DFT results

Q: What does r2SCAN give for AgRu(SO4)2 [C2/m]?
A: The shear modulus is 27.1 GPa, the Young's modulus is 69.6 GPa, the Poisson ratio is 0.28, the density is 4.37 g/cm³, the hydrostatic bulk modulus is 40.0 GPa and the universal anisotropy index is 2.2.

Task: estimate the r2SCAN result for orthorhombic SrCo2Si2 [No. 70].
Answer: shear modulus 42.0 GPa, Young's modulus 111 GPa, Poisson ratio 0.32, density 5.12 g/cm³, hydrostatic bulk modulus 95.8 GPa and universal anisotropy index 1.8

Q: What does r2SCAN+rVV10 give for grumiplucite (Bi2HgS4)?
A: The shear modulus is 15 GPa and the Young's modulus is 39 GPa.

Task: estimate the r2SCAN result for hexagonal ZrRhGa [No. 189].
Answer: shear modulus 56 GPa and Young's modulus 150 GPa

Q: What does r2SCAN give for Ca4Ag3Ga [P4/mmm]?
A: The shear modulus is 20.2 GPa, the Young's modulus is 52.0 GPa, the Poisson ratio is 0.29, the density is 4.63 g/cm³, the hydrostatic bulk modulus is 40.9 GPa and the universal anisotropy index is 0.37.

Q: What does r2SCAN+rVV10 give for rhombohedral NaTmZnS3 [No. 160]?
A: The shear modulus is 33 GPa and the Young's modulus is 84 GPa.

Q: What does r2SCAN+rVV10 give for orthorhombic Ca3Se2S [No. 71]?
A: The shear modulus is 39.4 GPa, the Young's modulus is 96.0 GPa, the Poisson ratio is 0.22, the density is 3.46 g/cm³, the hydrostatic bulk modulus is 56.7 GPa and the universal anisotropy index is 0.35.

Task: estimate the r2SCAN result for tetragonal Cr3MnPt12 [No. 123].
Answer: shear modulus 92.7 GPa, Young's modulus 246 GPa, Poisson ratio 0.32, density 17.8 g/cm³, hydrostatic bulk modulus 234 GPa and universal anisotropy index 0.30

When MnP (Pnma) is measured, the density is 5.776 g/cm³ (X-ray) and the bulk modulus is 116 GPa (MnP-type orthorhombic, high-pressure diffraction).
Q: What does r2SCAN give for orthorhombic manganese monophosphide?
A: The shear modulus is 116 GPa, the Young's modulus is 254 GPa, the Poisson ratio is 0.10, the density is 5.78 g/cm³, the hydrostatic bulk modulus is 104 GPa and the universal anisotropy index is 0.23.

Task: estimate the r2SCAN result for rhombohedral Sc2Pd6B [No. 166].
Answer: shear modulus 37.6 GPa, Young's modulus 105 GPa, Poisson ratio 0.39, density 9.11 g/cm³, hydrostatic bulk modulus 166 GPa and universal anisotropy index 1.8

Task: estimate the r2SCAN+U result for Sr3Fe2IrO9 [P-3m1].
Answer: shear modulus 79.3 GPa, Young's modulus 204 GPa, Poisson ratio 0.28, density 6.41 g/cm³, hydrostatic bulk modulus 157 GPa and universal anisotropy index 0.08